[DFT-HSE06] RbKAgF4 (Cmcm, no. 63): computed Eg (direct) = 1.09 eV
[r2SCAN+rVV10] Rb3Na2TlBi2 (P3m1, no. 156): electron density-of-states effective mass = 3.0 m0, electron effective density of states (Nc) at 300 K = 1.3e+20 cm⁻³, energy difference between the first and second conduction bands = 0.50 eV, hole effective mass mp* = 0.98 m0, hole DOS effective mass = 1.6 m0, VB effective density of states at 300 K = 4.9e+19 cm⁻³
[DFT-r2SCAN] Cs2KMn(CN)6 (P2_1/c, no. 14): average net Bader charge per Cs atom = 0.91 e, average net Bader charge per K atom = 0.89 e, average net Bader charge per Mn atom = 1.44 e, average net Bader charge per C atom = 0.77 e, average net Bader charge per N atom = -1.46 e
[r2SCAN+rVV10] SnS (P21/m): mean atomic volume = 24.2 Å³/atom; vs lab value: SnS (Pnma): volume 24.54 Å³/atom (diffraction)
[DFT-r2SCAN] Ba6Sc2W3O18 (R-3m, no. 166): vibrational Helmholtz free energy at 50 K = 58 meV per atom, vibrational Helmholtz free energy at 100 K = 56 meV per atom, vibrational Helmholtz free energy at 200 K = 44 meV per atom, vibrational Helmholtz free energy at 298 K = 24 meV per atom, vibrational Helmholtz free energy at 600 K = -75 meV per atom, vibrational Helmholtz free energy at 1000 K = -263 meV per atom
[r2SCAN+U] LiCu2O2 (Pnma, no. 62): net magnetic moment μ = 0.00 μB/atom
[DFT-r2SCAN] Sc3Ir4Zn (R-3m, no. 166): electronic DOS at the Fermi energy = 0.36 per eV per atom
[DFT-PBEsol] ZnInPS (R3m, no. 160): Debye temperature from elastic constants = 310.4 K
[DFT-r2SCAN] Ta4GeSi7 (P4mm): N(E) within ~0.4 eV of EF = 0.264 states/eV per atom
[r2SCAN+U] brownmillerite-type Ca2MnGaO5 (Ima2, no. 46): modulus of rigidity = 60.5 GPa, Young's modulus = 158 GPa, Poisson's ratio = 0.31, mass per unit volume = 4.29 g/cm^3, bulk modulus under hydrostatic loading = 136 GPa, universal anisotropy index (5G_V/GR + KV/KR − 6) = 0.35
[PET-OMAD-S (machine-learned potential)] YAgSeS (P3m1), 2 + 2 superlattice: mean atomic volume = 23.7 Å³/atom
[DFT-r2SCAN] LaSc2Au4Al (R-3m): volume-specific absorption cross-section σ_abs/V of a small sphere in H₂O (400–700 nm) = 25 μm²/μm³, volume-specific absorption cross-section σ_abs/V of a small sphere in H₂O (700–1350 nm) = 3.9 μm²/μm³